VTe$_2$ (No. 12) by r2SCAN + spin-orbit coupling => orbital moments (spins along b, V) -0.031 μB
Y3IrAu2In3 (P-62m) by r2SCAN meta-GGA => mean Bader charge (Y) 1.74 e, mean Bader charge (Ir) -1.71 e, mean Bader charge (Au) -1.80 e, mean Bader charge (In) 0.03 e
cubic CoSi(100) on an orthorhombic BiF$_3$(010) substrate by r2SCAN+rVV10 => shortest distance across 1.72 Å, interface dipole -0.652 eV
Ba$_3$OTe$_2$ (No. 62) by r2SCAN+rVV10 => rms displacement along one axis at 298 K (Ba) 0.112 Å, rms displacement along one axis at 298 K (O) 0.117 Å, rms displacement along one axis at 298 K (Te) 0.116 Å
TmHO (F-43m) by r2SCAN meta-GGA => formation energy -2.57 eV per atom
CaCo$_2$Si$_2$ (No. 139), -1.2% biaxial strain parallel to (001) by BEEF-vdW => density of states within about 0.2 eV of the Fermi level 0.419 states/eV per atom, energy relative to the unstrained cell 3.530 meV/atom, mean in-plane stress, positive in tension -3.031 GPa
AgMg$_2$InS$_4$ (No. 8) by r2SCAN meta-GGA => density 3.52 g/cm³, energy above competing phases 37 meV/atom, cohesive energy 3.65 eV/atom
C$_{10}$H$_{10}$N$_2$O$_2$ (No. 14) by HSE06 hybrid DFT => calculated least direct gap 2.90 eV, calculated band gap with spin-orbit coupling 2.90 eV
BiTiSe$_2$ (No. 15) by r2SCAN meta-GGA => shear modulus 17.8 GPa, Young's modulus 48.3 GPa, Poisson ratio 0.36, density 6.92 g/cm³, hydrostatic bulk modulus 54.9 GPa, universal anisotropy index 5.7
Zr$_4$SiC$_2$P (No. 187) by r2SCAN meta-GGA => resistivity times mean free path along worst axis 54.7 ×10⁻¹⁶ Ω m²
BiScS$_3$ (No. 161) by r2SCAN + spin-orbit coupling (remark: The undoped crystal's own electrons and holes change the coefficient by 10 μV/K or more up to 10¹⁸ per cm³ at 900 K, and the second set's often at heavier doping and lower temperature too. Those values hang on the gap, and on giving electrons and holes the same relaxation time. r2SCAN usually makes a gap too narrow. HSE06 gives these bands a gap of 1.61 eV) => undoped conductivity over relaxation time (a, 600 K) 6.1e-05 ×10¹⁸ per Ω m s, undoped conductivity over relaxation time (a, 900 K) 0.0054 ×10¹⁸ per Ω m s, undoped conductivity over relaxation time (c, 600 K) 8.8e-05 ×10¹⁸ per Ω m s, undoped conductivity over relaxation time (c, 900 K) 0.0070 ×10¹⁸ per Ω m s
1T-TaS$_2$ by rVV10 => formation energy -1.14 eV per atom; vs experiment: TaS2 (P63/mmc): formation enthalpy -354 kJ/mol (powder, Kubaschewski's thermochemical tables)